Simulation summary

KU2Se6 in Pnma by r²SCAN+rVV10 -> V/N 29.0 Å3/atom [experiment: KU2Se6 (Immm): volume 27.17 Å³/atom (153 K, diffraction)]
C16H16N2O4Se in C2/c by DFT-HSE06 -> calculated energy gap 2.76 eV
Y2NiPt4Si3 in P-4m2 by DFT-r2SCAN -> reflectance at a wavelength of 450 nm 40 %, reflectance at a wavelength of 550 nm 50 %, reflectance at a wavelength of 633 nm 51 %, reflectance at a wavelength of 650 nm 53 %
Y3NiGa3Sn2 in P-62m by SevenNet-0 (machine-learned potential) -> elastic tensor component C44 29.01 GPa, Hill-averaged Poisson ratio 0.388, polycrystalline longitudinal elastic wave velocity vl 3.543 km s⁻¹, S-wave velocity of the polycrystalline material 1.518 km s⁻¹, θD from the mean sound velocity 183.5 K
Ba3ZnGe2O8 in P-3m1 by DFT-r2SCAN -> incompressibility K 96.3 GPa
Zr7Ni8AlAs8 in Pm by DFT-r2SCAN -> E_f -0.84 eV/atom
CrMnAlSi3 in Amm2 by DFT-r2SCAN -> bulk modulus B 200 GPa
In5GaAlP7 in R3m, (0001) biaxial strain, ε = -2.4% by DFT-HSE06 -> calculated energy gap 1.59 eV
KYbSiS4 in P2_1 by DFT-r2SCAN -> E_f -1.51 eV/atom
MgCN2 (magnesium carbodiimide) in R-3m by DFT-HSE06 -> calculated Eg^dir 5.902 eV
C2/c CaAl4O7 (110) with a P4/mmm TiAl (101) overlayer by r²SCAN+rVV10 (remark: this method failed a lab check: work of separation) -> separation work 1.96 J/m^2
Y2CuAu4Al3 in P-4m2 by DFT-r2SCAN -> reflectance at a wavelength of 450 nm 35 %, reflectance at a wavelength of 550 nm 56 %, reflectance at a wavelength of 633 nm 71 %, reflectance at a wavelength of 650 nm 72 %